DFT results

ScPdSi (P-62m) by r2SCAN meta-GGA (remark: metallic, and in good metals electrons carry most of the heat) -> electronic thermal conductivity by Wiedemann Franz at 300 K 20 W/(m K), bulk over shear modulus 1.96, longitudinal sound speed 6.24 km/s, transverse sound speed 3.44 km/s, mean sound speed 3.83 km/s, Debye temperature 450 K, minimum lattice thermal conductivity 1.1 W/(m K); vs lab value: ScPdSi (orthorhombic TiNiSi type, Pnma): Debye temperature 354 K (calorimetric, heat capacity)